DFT results

monoclinic MgAsS3 (C2/m, no. 12)
functional: r²SCAN+rVV10
rms displacement at 298 K (S, a): 0.100 Å
rms displacement at 298 K (S, b): 0.102 Å
rms displacement at 298 K (S, c): 0.122 Å

PbSnTe2 (R3m)
functional: r²SCAN+rVV10 shifted to the HSE06 gap
calculated onset above band gap: 0.72 eV
onset of direct absorption at 10 per μm: 1.34 eV
direct absorption at 589 nm: 80 per μm
efficiency of an ideal solar cell 0.5 μm thick by direct absorption: 8.6 %

tetragonal PdRhCaP2 (I-4m2, no. 119)
functional: r2SCAN
field gradient Vzz (Ca): -0.60 ×10²¹ V/m²
field gradient's asymmetry (Ca): 0.00
quadrupole coupling size (Ca): 0.588 MHz
highest NQR line (Ca): 0.126 MHz
field gradient Vzz (Rh): -2.49 ×10²¹ V/m²
field gradient's asymmetry (Rh): 0.00

rhombohedral Ca8AsP3I4 (R-3m, no. 166)
functional: r²SCAN+rVV10
field gradient Vzz (As): 3.09 ×10²¹ V/m²
field gradient's asymmetry (As): 0.00
quadrupole coupling size (As): 23.2 MHz
highest NQR line (As): 11.6 MHz
field gradient Vzz (P): 1.31 ×10²¹ V/m²
field gradient's asymmetry (P): 0.28

LBO (LiB3O5) (Pna21, no. 33)
functional: r²SCAN+D4
calculated band gap: 7.21 eV
expt.: optical gap 8.0 eV (single crystal, absorption edge at 155 nm)

BaNd2BeO5 (P21/c)
functional: r2SCAN
electron Frohlich coupling: 2.97
electron polaron binding: 194 meV
electron polaron mass: 2.3 m_e
hole Frohlich coupling: 3.82
hole polaron binding: 253 meV
mean longitudinal polar phonon: 63 meV

Sr2CaBi2 (P-3m1), holes
functional: r²SCAN+SOC
remark: The undoped crystal's own electrons and holes change the coefficient by 10 μV/K or more up to 10¹⁸ per cm³ at 600 K and up to 10¹⁹ at 900 K, and the second set's often at heavier doping and lower temperature too. Those values hang on the gap, and on giving electrons and holes the same relaxation time. r2SCAN usually makes a gap too narrow. HSE06 gives these bands a gap of 0.32 eV
Seebeck coefficient at 900 K (doping 1e+18 per cm³): 0 μV/K
Seebeck coefficient at 900 K (doping 1e+19 per cm³): 288 μV/K
Seebeck coefficient at 900 K (doping 1e+20 per cm³): 185 μV/K
Seebeck coefficient at 900 K (doping 1e+21 per cm³): 61 μV/K

monoclinic OsO3F2 (P21/c, no. 14)
functional: r²SCAN+rVV10
rms displacement along one axis at 0 K (Os): 0.034 Å
rms displacement along one axis at 0 K (O): 0.065 Å
rms displacement along one axis at 0 K (F): 0.064 Å

tetragonal InSc8S4 (I4/m, no. 87)
functional: r2SCAN
remark: metallic, and in good metals electrons carry most of the heat
electronic thermal conductivity by Wiedemann Franz at 300 K: 14 W/(m K)
bulk over shear modulus: 1.90
longitudinal sound speed: 6.08 km/s
transverse sound speed: 3.38 km/s
mean sound speed: 3.77 km/s
Debye temperature: 408 K
minimum lattice thermal conductivity: 0.95 W/(m K)

monoclinic NF3·HF (Cm, no. 8)
functional: r²SCAN+rVV10
formation energy: -0.89 eV/atom

YPd3AuB (P-31m), neutral B interstitial, 36-atom cell, from the pure elements
functional: PET-MAD-S 1.6 (machine-learned potential)
formation energy: 1.73 eV

tetragonal CuPt2Rh (I4/mmm, no. 139)
functional: r2SCAN
volume: 14.0 Å³/atom

orthorhombic Pd2MgSb2 (Pmmn, no. 59)
functional: r2SCAN
permittivity at 633 nm (ε1): -6.3
permittivity at 633 nm (ε2): 12

monoclinic PtY6Se2S3 (C2/m, no. 12)
functional: r2SCAN
elastic constant (C46): -10.0 GPa

CrAu2 (Pnma)
functional: TASK
density of states within about 0.4 eV of the Fermi level: 0.400 states/eV per atom
largest spin moment on one atom: 4.030 μB

Li3V5O10 (P-1)
functional: r²SCAN+U
net magnetic moment: 0.00 μB/atom

wurtzite AlN (P63mc, no. 186), Be–vacancy defect pair (Be_{Al}–V_{Al})
functional: HSE06
remark: Be_Al–v_Al(-4) may not be converged; Be_Al–v_Al can rearrange into a lower defect; v_Al can rearrange into a lower defect
binding energy (positive if they attract) (Be_Al(-1) + v_Al(-3) → Be_Al–v_Al(-4)): -1.44 eV

1T-RhTe2
functional: r²SCAN+rVV10
volume: 24.0 Å³/atom
expt.: RhTe2 (Pa-3): volume 22.27 Å³/atom (diffraction)

orthorhombic ZnLa2 (Pnma, no. 62)
functional: r2SCAN
absorption of a small sphere in water (400 to 700 nm): 16 μm²/μm³
absorption of a small sphere in water (700 to 1350 nm): 3.7 μm²/μm³

DyPtF7 (P21/c)
functional: r2SCAN
electron density of states mass: 8.5 m_e
effective density of conduction states at 300 K: 6.2e+20 per cm³
distance to the next conduction band: 0.00 eV
hole mass: 7.7 m_e
hole density of states mass: 13 m_e
effective density of valence states at 300 K: 1.2e+21 per cm³

NaSr3SbO6 (R-3c), (11-20) surface
functional: r²SCAN+rVV10
surface energy: 1.17 J/m2

monoclinic Sn2Ge2Se3Te (Pm, no. 6)
functional: rev-vdW-DF2
calculated band gap: 0.52 eV

monoclinic Pd7Nb2 (C2/m, no. 12)
functional: PBEsol
remark: doubtful: it relaxed to a cell whose proportions differ from the given one's by over 8%
density of states within about 0.2 eV of the Fermi level: 0.629 states/eV per atom

rhombohedral ZnCuRh2Sc4 (R-3m, no. 166)
functional: r2SCAN
interband ε2 (0.5 eV): 87
interband ε2 (0.75 eV): 34
interband ε2 (1 eV): 17
interband ε2 (1.25 eV): 8.7
interband ε2 (1.5 eV): 6.9
interband ε2 (2 eV): 7.9

tetragonal SnCdCu2Te4 (I-42m, no. 121), Sn 3d core level, reference: white tin, in space group 141
functional: r2SCAN
binding energy from the valence band top: 486.00 eV
binding energy shift: 1.10 eV
initial state part of the shift: 0.72 eV
screening part of the shift: 0.38 eV

hexagonal SnAl5Sr2Ba3 (P-6m2, no. 187)
functional: r2SCAN
resistivity times mean free path along worst axis: 67.2 ×10⁻¹⁶ Ω m²

TaCrP (Pnma)
functional: r2SCAN
vibrational free energy (50 K): 47 meV/atom
vibrational free energy (100 K): 45 meV/atom
vibrational free energy (200 K): 33 meV/atom
vibrational free energy (298 K): 12 meV/atom
vibrational free energy (600 K): -93 meV/atom
vibrational free energy (1000 K): -290 meV/atom

Li2Sn(BO3)2 (P-3)
functional: r²SCAN+rVV10
distance to the next valence band: 0.00 eV

tetragonal MgLa2O4 (I4/mmm, no. 139), (101) face, O-terminated, with La beneath, from the bulk band edges
functional: r2SCAN
surface electron affinity: 1.77 eV

monoclinic Pt2LaSb2 (P21/m, no. 11)
functional: r2SCAN
mean Bader charge (La): 1.65 e
mean Bader charge (Pt): -1.11 e
mean Bader charge (Sb): 0.29 e

tetragonal Cu3Zr2 (P4/nmm, no. 129)
functional: MACE-MPA-0 (machine-learned potential)
formation energy: -0.13 eV/atom

P-6m2 NbN(10-10) on R-3m KNdS2(10-14)
functional: r²SCAN+rVV10
remark: this method failed a lab check: work of separation
work of separation: 0.78 J/m²